Computed values

RhZn2 (No. 63); r²SCAN; mean Bader charge (Rh) -0.66 e; mean Bader charge (Zn) 0.33 e
SmCd2 (P6/mmm); r²SCAN; interband ε2 (3 eV) 12; interband ε2 (5 eV) 8.1
TiMnRuAl (No. 216); r²SCAN; net moment 0.0 μB per atom
ScSnTaO6 (No. 102); r²SCAN; energy above hull 36 meV/atom; cohesive energy 6.50 eV/atom; density 6.80 g/cm³; formation energy with spin-orbit coupling -2.903 eV/atom
zinc-blende GaSb (F-43m), Ga vacancy; r2SCAN+rVV10 with HSE06 band edges (remark: further charges may be stable); transition level above valence band (+1/-2) 0.08 eV; transition level below conduction band (+1/-2) 0.80 eV; transition level above valence band (-2/-3) 0.14 eV; transition level below conduction band (-2/-3) 0.73 eV
SrSnVF6 (No. 163); r2SCAN+U; bulk over shear modulus 2.87; longitudinal sound speed 4.08 km/s; transverse sound speed 1.99 km/s; mean sound speed 2.24 km/s; Debye temperature 265 K; minimum lattice thermal conductivity 0.71 W/(m K)
MoReS4, free-standing 2D crystal, +3% biaxial strain in its plane; GGA-PBEsol; density of states within about 0.2 eV of the Fermi level 0.581 states/eV per atom; energy relative to the unstrained cell 15.33 meV/atom; mean in-plane stress, positive in tension 2.516 N/m
Pd4Au3Zn2 (No. 12); r²SCAN; shear modulus 31.9 GPa; Young's modulus 89.6 GPa; Poisson ratio 0.41; density 13.7 g/cm³; hydrostatic bulk modulus 159 GPa; universal anisotropy index 2.8
Hg4CdS5 (No. 156); HSE06 + SOC; undoped carriers of each sign (600 K) 2.4e+16 per cm³; undoped carriers of each sign (900 K) 3.9e+17 per cm³
CaCoSi (No. 129); r²SCAN; superconducting temperature at other mu star (0.10) 0.00 K; superconducting temperature at other mu star (0.16) 0.00 K
ZrSiSb2 (No. 6); r²SCAN; states at the Fermi level 0.046 per eV per atom
Ba3LaIrO6 (No. 167); r²SCAN; highest phonon frequency 533 cm-1; highest longitudinal phonon frequency at gamma 533 cm-1; mean phonon frequency 248 cm-1; Debye temperature of the mean phonon frequency 476 K; widest phonon gap 0 cm-1; zero point energy 46.1 meV/atom
Mg3Zn2Se2Te3 (No. 44); r2SCANh; calculated band gap 2.8 eV
CaPtPdIn (No. 216); r²SCAN; density of states within about 0.4 eV of the Fermi level 0.431 states/eV per atom
TlHgO (No. 12), at 300 K; r2SCAN+rVV10; lattice thermal conductivity within one 100 nm grain (a) 2.1 W/(m K); lattice thermal conductivity within one 100 nm grain (b) 1.1 W/(m K); lattice thermal conductivity within one 100 nm grain (c) 1.5 W/(m K)
Sc2GeTe (No. 166), temperature: 300, mass of: Te, mass: 54.0; Boltzmann equation in r2SCAN, with Te's mass set to 54 (remark: without scattering by electrons; metallic, and in good metals electrons carry most of the heat; the lattice part leaves out scattering by electrons, so may be too high); mean lattice thermal conductivity at 300 K by the Boltzmann equation in r2SCAN, with one element's mass changed 17.00 W/(m K); lattice thermal conductivity in its best direction at 300 K by the Boltzmann equation in r2SCAN, with one element's mass changed 17.93 W/(m K); lattice thermal conductivity in its worst direction at 300 K by the Boltzmann equation in r2SCAN, with one element's mass changed 15.13 W/(m K); ratio of the best direction's lattice thermal conductivity to the worst's at 300 K by the Boltzmann equation in r2SCAN, with one element's mass changed 1.18; mean lattice thermal conductivity with one isotope of each element at 300 K by the Boltzmann equation in r2SCAN, with one element's mass changed 18.25 W/(m K); lattice thermal conductivity along a at 300 K by the Boltzmann equation in r2SCAN, with one element's mass changed 17.93 W/(m K)
WS2 (No. 187), Fe at the W position (Fe_{W}), site 2h at 1/3 2/3 0.32, in the growth that favours it most; r2SCAN+rVV10 with HSE06 band edges (remark: further charges may be stable); formation energy with Fermi level in mid gap 2.15 eV
MnSn2 (No. 140), -1.2% biaxial strain in the (110) plane; GGA-PBEsol; volume 18 Å³ per atom [experimental value: unstrained MnSn2 (I4/mcm): volume = 19.94 Å³/atom (157 K, diffraction)]
Hf2FeRu (No. 123); r²SCAN; energy of formation -0.5 eV per atom
Mg2CdZnS4 (I-42m), S vacancy; r2SCAN with HSE06 band edges; zero phonon line (electron capture at charge +1) 1.87 eV; relaxation energy (electron capture at charge +1) 1.03 eV; mean phonon energy (electron capture at charge +1) 19 meV; lower bound on the Huang Rhys factor (electron capture at charge +1) 53.2; classical barrier to nonradiative capture (electron capture at charge +1) 0.17 eV; emission peak if radiative (electron capture at charge +1) 0.84 eV
V12CoGe3 (No. 47); r²SCAN; largest spin moment within a sphere 0.88 μB
BiIrS (P213); r²SCAN (remark: signs depend on the cell's orientation); ions' part of the Pockels coefficient (r41) 0.19 pm/V
β-Al0.25Ga1.75O3/β-Al0.5In0.25Ga1.25O3 on β-Ga2O3(−201); a dielectric-dependent hybrid + SOC; electron barrier from the first layer into the second 0.096 eV; calculated first layer's gap 5.247 eV; calculated second layer's gap 5.183 eV
Fe4PtNi (P6/mmm); GGA-PBEsol; volume 11 Å³ per atom